Calculated properties

At the HSE06 hybrid DFT level, Co₂CuF₉ (C2) shows a sizes of the largest moments within atomic spheres (Co) of 3.14 μB and a sizes of the largest moments within atomic spheres (Cu) of 1.29 μB.
According to HSE06 hybrid DFT, BaTmCo4O7 (P1) (remark: 4f moments left out) has a sizes of the largest moments within atomic spheres (Co) of 2.85 μB and a sizes of the largest moments within atomic spheres (O) of 0.22 μB.
According to HSE06 hybrid DFT, C₁₂H₁₂CuN₈ (P1̄) has a sizes of the largest moments within atomic spheres (Cu) of 0.68 μB.
At the HSE06 hybrid DFT level, O₆TaTi₂ (P4₂nm) shows a sizes of the largest moments within atomic spheres (Ti) of 0.67 μB.
According to HSE06 hybrid DFT, ZnFeSiO4·H2O (Cc) has a sizes of the largest moments within atomic spheres (Fe) of 3.45 μB.
At the HSE06 hybrid DFT level, CrO₉P₃ (C2/c) shows a sizes of the largest moments within atomic spheres (Cr) of 2.44 μB.
According to HSE06 hybrid DFT, β-B₄MnO₇ has a sizes of the largest moments within atomic spheres (Mn) of 4.25 μB.
At the HSE06 hybrid DFT level, B₄Cr₃LaO₁₂ (R32) shows a sizes of the largest moments within atomic spheres (Cr) of 2.45 μB.
At the HSE06 hybrid DFT level, Co₃O₆Te (R3) shows a sizes of the largest moments within atomic spheres (Co) of 2.61 μB. In the lab, it shows an ordered moment of 2.87 μB (for Co, 1.5 K, neutron powder diffraction).
According to HSE06 hybrid DFT, AuCuF₆Rb₂ (I4/mmm) has a sizes of the largest moments within atomic spheres (Cu) of 0.79 μB and a sizes of the largest moments within atomic spheres (Au) of 0.56 μB.
According to HSE06 hybrid DFT, I₆SnTlV (P312) has a sizes of the largest moments within atomic spheres (V) of 2.59 μB and a sizes of the largest moments within atomic spheres (Sn) of 0.16 μB.
At the HSE06 hybrid DFT level, Co3CrO8 (C2/m) shows a sizes of the largest moments within atomic spheres (Cr) of 1.68 μB and a sizes of the largest moments within atomic spheres (Co) of 1.07 μB.
According to HSE06 hybrid DFT, La₂MgMnO₆ (C2/m) has a sizes of the largest moments within atomic spheres (Mn) of 2.59 μB.
At the HSE06 hybrid DFT level, C₂₂H₃₂Cl₂Cu₂N₆O₁₀ (P1̄) shows a sizes of the largest moments within atomic spheres (Cu) of 0.68 μB.
At the HSE06 hybrid DFT level, F₆MnNaRb₂ (I4/mmm) shows a sizes of the largest moments within atomic spheres (Mn) of 3.30 μB.
At the HSE06 hybrid DFT level, O₈TaTi₃ (P1) shows a sizes of the largest moments within atomic spheres (Ti) of 0.66 μB.
According to HSE06 hybrid DFT, Cl₇Rb₃V (P4/mbm) has a sizes of the largest moments within atomic spheres (V) of 0.94 μB.
At the HSE06 hybrid DFT level, CuCr₂O₇·2H₂O (P2₁/c) shows a sizes of the largest moments within atomic spheres (Cu) of 0.78 μB.
At the HSE06 hybrid DFT level, ZnRhF6 (P-31c) shows a sizes of the largest moments within atomic spheres (Rh) of 0.62 μB.
At the HSE06 hybrid DFT level, CaLa₂NbO₆ (R3̄) shows a sizes of the largest moments within atomic spheres (Nb) of 0.41 μB.
At the HSE06 hybrid DFT level, Cs₂PaSe₃ (Cmcm) shows a sizes of the largest moments within atomic spheres (Pa) of 0.83 μB.
At the HSE06 hybrid DFT level, Ag₂O₇Ta₂ (Fd3̄m) shows a sizes of the largest moments within atomic spheres (O) of 0.78 μB and a sizes of the largest moments within atomic spheres (Ag) of 0.48 μB.
At the HSE06 hybrid DFT level, NiO₇P₂Zn (P1̄) shows a sizes of the largest moments within atomic spheres (Ni) of 1.72 μB.
At the HSE06 hybrid DFT level, CrMgO₇P₂ (P1̄) shows a sizes of the largest moments within atomic spheres (Cr) of 3.12 μB.
According to HSE06 hybrid DFT, Cs2UI2Br4 (I4/mmm) has a sizes of the largest moments within atomic spheres (U) of 1.93 μB.
According to HSE06 hybrid DFT, dolomite-type C₂CaCoO₆ has a sizes of the largest moments within atomic spheres (Co) of 2.66 μB.
At the HSE06 hybrid DFT level, Na2FeCl4 (Pbam) shows a sizes of the largest moments within atomic spheres (Fe) of 3.61 μB.
At the HSE06 hybrid DFT level, BiCaLa₂O₆ (R3) shows a sizes of the largest moments within atomic spheres (O) of 0.18 μB and a sizes of the largest moments within atomic spheres (Bi) of 0.13 μB.
At the HSE06 hybrid DFT level, Mn₃O₆Sn (Pc) shows a sizes of the largest moments within atomic spheres (Mn) of 4.17 μB.
According to HSE06 hybrid DFT, I₆MnRb₂Sn (R3̄) has a sizes of the largest moments within atomic spheres (Mn) of 4.61 μB.
According to HSE06 hybrid DFT, ordered KMg₀.₅Zn₁.₅F₆ (R3̄m) has a sizes of the largest moments within atomic spheres (Zn) of 0.20 μB and a sizes of the largest moments within atomic spheres (F) of 0.15 μB.
According to HSE06 hybrid DFT, B₂Fe₂O₇Pb (R32) has a sizes of the largest moments within atomic spheres (Fe) of 3.72 μB.